Simulation summary

amorphous Ge39Si10S51 by r2SCAN+rVV10 (remark: a learned potential made the glass) => density 3.288 g/cm³, Young's modulus 31.714 GPa, mean coordination 2.917, mean bond length 2.325 Å, formation energy -0.271 eV/atom
triclinic C4H10I3NZr (space group #2) by r2SCAN+rVV10 => volume 15 Å³/atom [experiment: volume 15.13 Å³/atom (223 K, diffraction)]
cubic K2PdHgH6 (space group #225) by DFT-r2SCAN => energy above hull 35 meV/atom, cohesive energy 2.26 eV/atom, density 4.49 g/cm³, formation energy with spin-orbit coupling -0.230 eV/atom
monoclinic TlGd(CO3)2 (space group #15) by DFT-r2SCAN => field gradient Vzz (C) 2.85 ×10²¹ V/m², field gradient's asymmetry (C) 0.21
tetragonal ScGaAlN3 (space group #107), at a pressure of 2.5 GPa by DFT-r2SCAN (remark: without LO-TO splitting) => highest zone-center phonon 751 cm-1
AgTeO3 (space group P21/m) by r2SCAN + spin-orbit coupling => undoped Seebeck coefficient with scattering by density of states (900 K) -981 μV/K
tetragonal TiCoNiZn(100) surface (space group #119), slab thickness = 3.8 Å by DFT-r2SCAN => surface energy 2.2 J/m2
tetragonal tribarium silicate (space group #140), Al-on-Si substitution, in the growth environment that most promotes this defect by r2SCAN with HSE06 band edges (remark: further charges may be stable) => formation energy with Fermi level in mid gap -1.53 eV
orthorhombic Zr4N (space group #64) by DFT-r2SCAN => bulk modulus 118 GPa
orthorhombic Na2PtSe2 (space group #36), Ca-on-Na substitution, Wyck. 4a, frac. coords. 0 0.06 0 by r2SCAN with HSE06 band edges => transition level above valence band (+1/-1) 1.58 eV, transition level below conduction band (+1/-1) 0.24 eV
rhombohedral CdGaSbS (space group #160), S-on-Sb antisite defect by DD-RSH-CAM => transition level above valence band (+1/0) 1.00 eV, transition level below conduction band (+1/0) 0.01 eV
dolomite-type MgSn(BO3)2(01-12) surface, terminated by half a layer of O over half a layer of B2O2, half a layer of O and MgSn by DFT-r2SCAN => surface energy 1.1 J/m2
CrVO4-type indium phosphate (space group #63), neutral P vacancy, P-rich limit by DFT-r2SCAN => unrelaxed formation energy 16.36 eV, change of net moment 1 μB
tetragonal BaCu2O2 (space group #141), mobile electrons by HSE06 + spin-orbit coupling => Seebeck coefficient at 600 K (doping 1e+18 per cm³) -471 μV/K, Seebeck coefficient at 600 K (doping 1e+19 per cm³) -277 μV/K, Seebeck coefficient at 600 K (doping 1e+20 per cm³) -109 μV/K
tetragonal KCo2Se2 (space group #139) by DFT-r2SCAN => electron density of states mass 13 m_e, effective density of conduction states at 300 K 1.1e+21 per cm³, distance to the next conduction band of its spin 0.00 eV, hole mass 1.6 m_e, hole density of states mass 2.5 m_e, effective density of valence states at 300 K 9.9e+19 per cm³
tetragonal In4BiSb3 (space group #107) by r2SCAN+D3(BJ) => lowest optical phonon at the zone centre (negative if imaginary) 34.19 cm⁻¹